{"formula": "RbFeTe2", "sg": "F222", "xc": "r2SCAN+rVV10", "mass density [g/cm^3]": 4.92, "atomization energy per atom [eV atom⁻¹]": 3.29}
{"formula": "cubic Tc3Ge3As4", "sg": "Im-3m, cubic", "xc": "r2SCAN+rVV10", "ΔHf [eV atom⁻¹]": -0.19}
{"formula": "YOsGa2", "sg": "Cmcm", "xc": "r2SCAN", "mass density [g/cm^3]": 9.46, "signed distance to the hull of all other phases (positive above) [meV atom⁻¹]": 122, "atomization energy per atom [eV atom⁻¹]": 4.94, "total DOS at the Fermi energy [per eV per atom]": 0.67}
{"formula": "tetragonal Ga2AlN3", "sg": "I-4m2, tetragonal", "case": "constrained to the In2AlN3 lattice", "xc": "HSE06@PBE", "calculated band gap [eV]": 2.09, "experiment": "Ga2AlN3 (alloy, P63mc): band gap 4.09 eV (film, photoluminescence peak)"}
{"formula": "SrMgSbAs", "sg": "Imm2", "xc": "r2SCAN+rVV10", "magnetic moment per atom [μB/atom]": 0.00}
{"formula": "cubic MgO (magnesium oxide)", "sg": "Fm-3m, cubic", "case": "biaxial ε∥ = +2%, (111) plane", "xc": "HSE06@PBE", "calculated band gap [eV]": 6.05, "experiment": "unstrained MgO (magnesia, Fm-3m): band gap 7.8 eV"}
{"formula": "monoclinic LiBr(ClO2)", "sg": "C2/m, monoclinic", "xc": "r2SCAN", "high-frequency dielectric constant ε∞": 2.86}
{"formula": "hexagonal LuPtGe", "sg": "P-62m, hexagonal", "xc": "r2SCAN", "V/N [Å³ per atom]": 18.1}
{"formula": "NaBaHI", "sg": "P4/nmm", "xc": "r2SCAN+rVV10", "V/N [Å³ per atom]": 33.6}
{"formula": "cubic Ba8HfSn7O24", "sg": "Pm-3m, cubic", "xc": "r2SCAN", "electron density-of-states effective mass [mₑ]": 0.26, "m*e along the lightest axis [mₑ]": 0.27, "heaviest principal electron mass [mₑ]": 0.27, "splitting between the lowest and next conduction bands at the conduction band minimum [eV]": 2.90, "density of states effective mass of holes mdh [mₑ]": 6.48, "hole effective mass in the lightest direction [mₑ]": 2.02}
{"formula": "Li3MoO4(OH)", "sg": "Cc", "xc": "at 0 K, r2SCAN+rVV10", "largest linear electro-optic coefficient at constant strain [pm/V]": 17.91, "constant-strain EO figure of merit n³r in the most favorable direction [pm/V]": 140.6, "maximum clamped EO figure of merit n³r/εr (εr in the field direction) [pm/V]": 7.87}
{"formula": "1T-PtSSe", "case": "freestanding sheet, layer count 4", "xc": "PBE+D3(BJ)", "energy of cleavage [J m⁻²]": 0.75}
{"formula": "rhombohedral CoTiO3 (cobalt titanate)", "sg": "R3c, rhombohedral", "case": "transition: Néel", "xc": "r2SCAN+U fit to orders", "Curie–Weiss temperature ΘCW from exchange parameters fitted to magnetic orderings [K]": -37, "spin-wave bandwidth (total-energy mapping method) [meV]": 8, "spin-wave velocity vsw from exchange constants fitted to different magnetic orders [km s⁻¹]": 2.7, "experiment": "CoTiO3 (R-3): Curie-Weiss temperature -9.3 K"}
{"formula": "rhombohedral Ra4AuHg2Tl", "sg": "R-3m, rhombohedral", "xc": "isotropic Eliashberg theory in PBEsol", "isotropic Eliashberg Tc [K]": 0.4}
{"formula": "KSnVO4", "sg": "Cmcm", "xc": "HSE06", "calculated band gap [eV]": 3.06}
{"formula": "ThPt2", "sg": "I4/mmm", "xc": "r2SCAN+rVV10", "mass density [g/cm^3]": 16.57, "signed distance to the hull of all other phases (positive above) [meV atom⁻¹]": -68, "atomization energy per atom [eV atom⁻¹]": 7.53, "total DOS at the Fermi energy [per eV per atom]": 0.29}
{"formula": "tetragonal IrCu2Al3", "sg": "P4/mmm, tetragonal", "xc": "PET-OMAD-S (machine-learned potential)", "V/N [Å³ per atom]": 13.1}
{"formula": "monoclinic Li2C2O4 (lithium oxalate)", "sg": "P21/c, monoclinic", "xc": "HSE06", "calculated Eg^dir [eV]": 5.25}
{"formula": "tetragonal KNaO", "sg": "P4/nmm, tetragonal", "xc": "r2SCAN+rVV10", "εs": 10.7}
{"formula": "wurtzite cadmium sulfide", "xc": "LDA", "CBM effective mass [mₑ]": 0.11, "experiment": "electron mass 0.21 m_e (hexagonal)"}
{"formula": "W3Be2", "sg": "P4/mbm", "xc": "r2SCAN", "ΔHf [eV atom⁻¹]": -0.18}
{"formula": "trigonal LaScF6", "sg": "P-3m1, trigonal", "xc": "PBE", "minimum optical phonon frequency ω_min at the Γ point (imaginary modes negative) [cm⁻¹]": -177.8}
{"formula": "K2Pt3Pb", "sg": "P63/mmc", "xc": "r2SCAN", "mass density [g/cm^3]": 11.06, "atomization energy per atom [eV atom⁻¹]": 3.82, "total DOS at the Fermi energy [per eV per atom]": 0.38}
{"formula": "claudetite I (arsenic trioxide)", "case": "freestanding sheet, 1 layer thick", "xc": "MACE-MPA-0+D3(BJ) (machine-learned potential)", "energy of cleavage [J m⁻²]": 0.43}
{"formula": "rhombohedral Zr2B2C", "sg": "R-3m, rhombohedral", "xc": "PBE", "magnetic moment per atom [μB/atom]": 0.00}
{"formula": "Pd3CuIn2", "sg": "P-3m1", "case": "wavelength: 633, thickness: 10", "xc": "PBEsol", "smallest principal plasma frequency ħω_p [eV]": 7.02, "intermediate principal plasma energy normalized to the largest": 1, "reflectance (633 nm) [%]": 58, "plasmonic quality factor −ε1/ε2 at 633 nm": 0.72, "lightness L*": 77, "redness (a*)": 2}
{"formula": "hexagonal CaCdSn", "sg": "P-62m, hexagonal", "xc": "PET-OMAD, quasi-harmonic to first order, on a structure that the potential relaxed and DFT didn't", "average linear thermal expansion coefficient at room temperature (machine-learning potential) [ppm/°C]": 18.7, "MLIP-predicted coefficient of thermal expansion αa at room temperature [ppm/°C]": 19.8, "linear thermal expansivity parallel to b at room temperature (machine-learned force field) [ppm/°C]": 19.8, "linear thermal expansion coefficient αc at room temperature calculated with a machine learning interatomic potential [ppm/°C]": 16.7}
{"formula": "orthorhombic YPtGe3", "sg": "Cmmm, orthorhombic", "xc": "r2SCAN", "magnetic moment per atom [μB/atom]": 0.00}
{"formula": "tetragonal SrCdO2", "sg": "I41/amd, tetragonal", "xc": "HSE06", "calculated Eg^dir [eV]": 3.44, "mass density [g/cm^3]": 6.42, "signed distance to the hull of all other phases (positive above) [meV atom⁻¹]": 9}
{"formula": "tetragonal Zr2Co2In", "sg": "P4/mbm, tetragonal", "xc": "r2SCAN", "mass density [g/cm^3]": 7.91, "signed distance to the hull of all other phases (positive above) [meV atom⁻¹]": -1, "atomization energy per atom [eV atom⁻¹]": 4.99, "total DOS at the Fermi energy [per eV per atom]": 0.74}
{"formula": "rock-salt zirconium nitride", "case": "biaxial ε∥ = -2.25%, (001) plane", "xc": "PET-OMat-S (machine-learned potential)", "minimum optical phonon frequency ω_min at the Γ point (imaginary modes negative) [cm⁻¹]": 437.9}
{"formula": "PtBi2", "sg": "P31m", "xc": "PBEsol", "length of lattice vector a [Å]": 6.577, "lattice constant c [Å]": 6.124, "experiment": "a = 6.571, c = 6.171 Å (trigonal layered, noncentrosymmetric P31m, single crystal, single-crystal X-ray diffraction)"}